Computed values

Task: estimate the r2SCAN result for Be2Si2As3P (space group C2) (at 300 K).
Answer: a-axis lattice thermal conductivity 93 W m-1 K-1, lattice contribution to the b-axis thermal conductivity 91 W m-1 K-1 and lattice thermal conductivity along the c axis 89 W m-1 K-1

Q: What does r2SCAN give for Ti8C3N4 (space group R-3m)?
A: The photon-energy span of the hyperbolic band is 0.00 eV, the C* value in CIELAB colour space is 8, the lightness index L* is 74, the a* (redness/greenness) is 2, the CIE b* is 8 and the minimum ħω_p over polarizations is 3.73 eV.

Q: What does r2SCAN+rVV10 give for Cu2GeTe2S (space group Imm2)?
A: The density is 5.76 g/cm^3, the ΔE vs. competing phases is 57 meV atom⁻¹, the cohesive energy is 3.56 eV/atom and the electronic density of states at the Fermi level N(EF) is 0.21 per eV per atom.

Task: estimate the r2SCAN+SOC result for Al₉Mn₂Ba (space group P6/mmm).
Answer: spin part of the magnetisation 0.19 T

Q: What does r2SCAN+rVV10 with HSE06 band edges give for an O atom occupying a Br lattice site (O(Br)) in Hg₂As₃Br (space group C2/c) (under the most favorable growth conditions for the defect)?
A: The formation energy for EF in the middle of the band gap is 1.52 eV.

Task: estimate the r2SCAN+rVV10 result for Cs₆PoCl₄ (space group Cmcm).
Answer: formation energy -2.0 eV/atom

Q: What does r2SCAN with HSE06 band edges give for a Be atom occupying a B lattice site (Be(B)) in stillwellite-type LaSiBO₅ (space group P3₁)?
A: The trap level Et − Ev (1-/0) is 1.62 eV and the trap depth Ec − Et (1-/0) is 5.55 eV.

Q: What does PBEsol give for GaV₃N (space group Cmcm)?
A: The density is 6.79 g/cm^3, the ΔE vs. competing phases is -2 meV atom⁻¹ and the electronic density of states at the Fermi level N(EF) is 0.81 per eV per atom.

Q: What does r2SCAN give for a-Ti₁₁.₅La₂.₇Te₁₉.₆O₆₆.₂ (remark: a learned potential made the glass)?
A: The εs is 24.613.

Q: What does vdW-DF2 give for pyrite-type RuS2 (space group Pa-3)?
A: The formation energy is -0.5 eV/atom.
When it is measured, the formation enthalpy is -206 kJ/mol.

Task: estimate the r2SCAN+SOC result for AlVAsO (space group P4/nmm).
Answer: magneto-crystalline anisotropy energy density K_MCA -0.15 MJ/m³ and E_MCA -0.053 meV per magnetic atom

Q: What does r2SCAN give for ThHgNa₂S₄ (space group P2/m)?
A: The energy above the convex hull is 73 meV atom⁻¹, the cohesive energy is 3.97 eV/atom, the density is 5.34 g/cm^3 and the ΔEf with SOC is -1.425 eV/atom.

Q: What does PBEsol give for the (100) surface of Pb3S2Se (space group Immm) (8.4 Å film)?
A: The surface electron affinity (EA) is 3.5 eV.

Q: What does r2SCAN give for Nb₂LiNaSe₄ (space group P3̄m1)?
A: The energy above the convex hull is 1 meV atom⁻¹, the cohesive energy is 4.42 eV/atom and the density is 5.71 g/cm^3.

Q: What does r2SCAN with HSE06 band edges give for a Ca-on-Ba antisite defect (Ca(Ba)) in ordered Ba₀.₅Ca₀.₅O (space group Pnma)?
A: The trap level Et − Ev (0/1+) is 0.65 eV and the trap depth Ec − Et (0/1+) is 3.62 eV.

Q: What does r2SCAN+rVV10 give for ZnRa₂As₂ (space group Ibam)?
A: The energy above the convex hull is 0.0 meV atom⁻¹, the cohesive energy is 3.28 eV/atom, the density is 6.85 g/cm^3 and the ΔEf with SOC is -1.052 eV/atom.

Task: estimate the r2SCAN result for the (1 0 0) face of KLiYF₅ (KLYF) (space group P2₁/c) (KF-terminated, with F beneath).
Answer: energy of occupied surface states above the valence band maximum 0.23 eV and scalar surface stress ½ Tr f (positive if tensile) 0.1 N/m

Task: estimate the r2SCAN+rVV10 result for AlCsH (space group R3̄m).
Answer: mh (∥ ab) 0.39 m0 and hole effective mass along the c axis 5.8 m0

Q: What does r2SCAN give for MnNa₂Ge₂S₆ (space group Cc)?
A: The energy above the convex hull is 1 meV atom⁻¹, the cohesive energy is 3.68 eV/atom and the density is 2.79 g/cm^3.

Task: estimate the HSE06+SOC result for p-type carriers in SnCdTl₂Te₄ (space group I4̄2m).
Answer: Seebeck coefficient at 900 K and a carrier concentration of 1e+18 cm⁻³ 115 uV/K, Seebeck coefficient at 900 K and a carrier concentration of 1e+19 cm⁻³ 332 uV/K, Seebeck coefficient at 900 K and a carrier concentration of 1e+20 cm⁻³ 166 uV/K and Seebeck coefficient at 900 K and a carrier concentration of 1e+21 cm⁻³ 73 uV/K

Q: What does r2SCAN+rVV10 with HSE06 band edges give for a trigonal CuScS₂(112̄0)/cubic InP(110) stack?
A: The VBM of CuScS₂ relative to InP is 0.28 eV and the CBM of CuScS₂ relative to InP is 0.75 eV.

Q: What does r2SCAN+rVV10 with HSE06 band edges give for a missing Ca atom (v(Ca)) in ordered Sr₀.₅Ca₀.₅Se (space group P4/nmm)?
A: The emission bandwidth at 300 K for electron capture by a center of charge -1 is 0.43 eV.

Task: estimate the r2SCAN result for tetragonal spinel copper manganite (0 0 1) (Cu-terminated, with 2 O beneath).
Answer: WF 4.1 eV

Task: estimate the vdW-DF result for HfLi₂I₆ (space group R3̄).
Answer: harmonic mean of the directional hole effective masses 1.009 m0